Calculated properties

Ba3 Gd2 O9 Sc2 (space group #146) was studied in DFT-PBE, where its magnetic moment per atom equals 0.00 μB per atom.

Within DFT-r2SCAN, Al1 Zn1 (space group #166) is found to have a magnetic moment per atom of 0.00 μB per atom.

Within DFT-r2SCAN, Br2 F4 Pb3 (space group #139) is found to have a magnetic moment per atom of 0.00 μB per atom.

Li2 O5 Zn4 (space group #82) was studied in DFT-HSE06, where its magnetic moment per atom equals 0.00 μB per atom.

Within optB86b-vdW, C1 N1 Na1 O1 (space group #160) is found to have a magnetic moment per atom of 0.00 μB per atom.

Measurements on unstrained FeNi (alloy, Fm-3m) find a saturation moment per atom of 1.64 μB (magnetic induction). L10 FeNi (space group P4/mmm) (-1% biaxial strain in the (001) plane) was studied in DFT-PBEsol, where its magnetic moment per atom equals 1.57 μB per atom.

Within DFT-r2SCAN, Li2CuP2 (space group Immm) is found to have a magnetic moment per atom of 0.00 μB per atom.

Within r2SCAN+rVV10, F3 Sb1 (space group #160) is found to have a magnetic moment per atom of 0.00 μB per atom.